rhombohedral ordered Ga₀.₇₅Al₀.₂₅P₀.₂₅As₀.₇₅ in R3m, +1.2% biaxial strain in the (11-20) plane; HSE06 hybrid DFT; cell length a: 4.010 Å; lattice constant c: 39.48 Å; density: 4.499 g/cm3; mean nearest-neighbor separation: 2.433 Å; shortest bond length from Ga to its first coordination sphere: 2.388 Å; d_max from Ga to its first coordination shell: 2.484 Å
monoclinic MgTe₄Y₂ in C2/m; r²SCAN+rVV10; vibrational contribution to the free energy at 50 K: 21 meV atom⁻¹; vibrational contribution to the free energy at 100 K: 15 meV atom⁻¹; vibrational contribution to the free energy at 200 K: -11 meV atom⁻¹; vibrational contribution to the free energy at 298 K: -48 meV atom⁻¹; vibrational contribution to the free energy at 600 K: -207 meV atom⁻¹; vibrational contribution to the free energy at 1000 K: -478 meV atom⁻¹
hexagonal NiSb₃Zr₅ in P6₃/mcm; r2SCAN meta-GGA; magnitude of e²qQ/h at the Sb site: 77.1 MHz; maximum antimony nuclear quadrupole resonance (NQR) frequency: 20.8 MHz
CsCl-type MnRh; r2SCAN meta-GGA; N_3d(EF) of Mn in states/(eV·Mn atom): 0.34; N_4d(EF) of Rh in states/(eV·Rh atom): 1.08
Ca3In8 in C2/m; r2SCAN meta-GGA; spectral width of the hyperbolic regime: 0.00 eV; average interband dielectric loss factor ε″ over the 800–2500 nm band: 39
orthorhombic CaP₂Sr₂ in Cmc2₁; r²SCAN+rVV10; formation energy from the elements: -1.3 eV/atom
orthorhombic vanadium oxydibromide in Immm, spins ferromagnetic; MVS; electronic density of states near the Fermi level (within about 0.4 eV): 0.306 states/eV per atom; electron spin polarization in an energy window around EF: 99.62 %; maximum atom-resolved spin moment: 1.121 μ_B
monoclinic Cu₂Zn(SO₃)₂·2H₂O in P2₁/c; r2SCAN meta-GGA; VB1–VB2 splitting: 0.00 eV
rhombohedral lithium antimonate in R3̄; r2SCAN meta-GGA; V/N: 11 Å^3/atom; vs experiment: LiSbO3 (Pnna): volume 10.78 Å³/atom (diffraction)
TaMo3 in Immm, spin-orbit: if heavy; the bands' velocities (r²SCAN, with PBEsol's spin-orbit correction); r2SCAN plasma energy including any spin-orbit correction: 6.96 eV
monoclinic C₃Hf₂Ta₂ in C2/m; PET-OMAD-S (machine-learned potential); bulk modulus: 221 GPa
orthorhombic ordered Cd₀.₅Zn₀.₅Sb in Pca2₁, temperature: 600, bands: hse06, carriers: electrons, doping: 19; phonons at Γ and the response to a field (r²SCAN+rVV10); static relative permittivity supplied to AMSET: 27.9; effective energy of the polar optical phonons: 12 meV
GaIrS3 in P21/m, at 300 K; r²SCAN+rVV10; frequency below which phonons contribute 50% of κL: 53 1/cm; frequency below which phonons contribute 90% of κL: 123 1/cm
hexagonal zirconium nitride in P6̄2m; TM; calculated E_gap: 0.0 eV; vs experiment: ZrN (phase not stated): band gap 0 eV (metallic, no gap)
monoclinic AgBF₄I in C2/m; r²SCAN+rVV10; ⟨q_Bader⟩(Ag): 0.79 e; ⟨q_Bader⟩(B): 2.52 e; ⟨q_Bader⟩(I): 0.11 e; ⟨q_Bader⟩(F): -0.86 e
monoclinic AlBGa₄P₄Sb₂ in Cm, on the lattice of Ga4AlBAs4Sb2; r²SCAN+SOC; reciprocal of the direction-averaged inverse hole effective mass: 0.150 m0